Crystal	Symmetry	experiment	Theory	Remark	Formation energy from the elements [eV atom⁻¹]
SnCsI2Br perovskite	P4/mmm	-	r2SCAN+rVV10	-	-1.14
Mn2RaAs2	I4/mmm	-	r2SCAN	-	-0.95
sulvanite VCu3S4	P-43m	-	r2SCAN+D4	-	-0.70
A15 trimolybdenum silicide	-	formation enthalpy = -116.3 kJ/mol (cubic, 298 K)	LAK	-	-0.29
Lu2SeS2	Immm	-	r2SCAN+rVV10	-	-2.25
RbAgCdCl4	P21/m	-	r2SCAN+rVV10	-	-1.42
orthorhombic neodymium orthoferrite	-	formation enthalpy = -2.819 eV/atom (compiled experimental thermochemistry)	r2SCAN+D3	-	-2.78
Sr4Au2BiSb	P4/mmm	-	r2SCAN+rVV10	-	-1.02
bertrandite (Be4Si2O9H2)	-	-	r2SCAN0	-	-2.73
Na3AgTe	P63/m	-	r2SCAN	-	-0.56
Al2HgSe2	R-3m	-	PBEsol	doubtful: it relaxed to a cell whose proportions differ from the given one's by over 8%	-0.48
Cu2Y2Se	P-6m2	-	OFR2	-	-0.90
LiV2Mo4N8	Pbam	-	r2SCAN	-	-0.85
Ni4Pa3Si4	Immm	-	r2SCAN	-	-0.76
Al2TlKCl8	R-3	-	r2SCAN+rVV10	-	-1.89
Zn8Ir4Sr	I4/mmm	-	r2SCAN	-	-0.33